First-principles data

When LaCrO3 (orthorhombic, Pnma) is measured, the optical gap is 3.4 eV (optical measurement). hybrid DFT (HSE06) gives LaCrO₃ [Imma] a theoretical band gap of 4.3 eV.
BEEF-vdW gives HfPtNi₂ [P4/mmm] (in the unit cell of HfPtPd₂) a theoretical band gap of 0.0 eV.
hybrid DFT (HSE06) gives Mg₂ScNi₃ [P4/mmm] a theoretical band gap of 0.0 eV.
BLYP gives a (001)-oriented surface of VW₅Mo₆ [Immm] (film thickness 19.9 Å) a theoretical band gap of 0.0 eV.
hybrid DFT (HSE06) gives CsCrP₂Se₃S₄ [C2] a theoretical band gap of 2.7 eV.
Experimentally, ZnMoO4 (wolframite, P2/c) has a band gap of 3.22 eV. DFT (r2SCAN) gives ZnMoO₄ [I-4] a theoretical band gap of 4.9 eV.
DFT-PBEsol gives CdZn₂In₂O₆ [R3m] (5 GPa) a theoretical band gap of 0.4 eV.
hybrid DFT (HSE06) predicts that LuScIn₄S₈ [C2/m] has a theoretical band gap of 0.0 eV.
hybrid DFT (HSE06) gives MgCd3SeTe3 [Pmm2] (+1% uniaxial strain along [010]) a theoretical band gap of 1.8 eV.
hybrid DFT (HSE06) gives VO(AsO₄) [Pna2₁] a theoretical band gap of 3.3 eV.
PBEsol0 gives ordered In₀.₂₅Ga₀.₇₅P [P-43m] (in the unit cell of InGa₃As₄) a theoretical band gap of 2.1 eV.
Experiment gives unstrained Lu2S3 (R-3c) a band gap of 3.2 eV. DFT (r2SCAN) gives Lu2S3 [Pnma] (+1% uniaxial strain along [001]) a theoretical band gap of 1.0 eV.
hybrid DFT (HSE06) gives Tl2Cu2SnTe4 [Fmm2] a theoretical band gap of 0.8 eV.
hybrid DFT (HSE06) predicts that Mn7Sb(PO4)12 [P1] has a theoretical band gap of 0.3 eV.
hybrid DFT (HSE06) gives Nb₃Mo₁₃ [Amm2] (ε_biax = -2.4% in the (001) plane) a theoretical band gap of 0.0 eV.
DFT (r2SCAN) gives Ba₂Cd [I4/mmm] a theoretical band gap of 0.0 eV.
DFT (r2SCAN) predicts that HfNiPdPt [Pmmm] has a theoretical band gap of 0.0 eV.
hybrid DFT (HSE06) predicts that TlV₂S₄ [Imm2] has a theoretical band gap of 0.8 eV.
LDA (VWN) gives TiCu₂ [P6/mmm] a theoretical band gap of 0.0 eV.
DFT (r2SCAN) gives Li₆Sn₂O₇ [P-1] a theoretical band gap of 3.6 eV.
hybrid DFT (HSE06) gives CaAlGeH [P3m1] a theoretical band gap of 1.0 eV.
DFT-PBEsol predicts that CaAg2SnSe4 [I-42m] has a theoretical band gap of 0.5 eV.
r2SCAN+rVV10 predicts that Ba2ZnThTe5 [Cmc21] has a theoretical band gap of 0.9 eV.
DFT (r2SCAN) predicts that Sn₇Ge₄C [P3m1] has a theoretical band gap of 0.0 eV.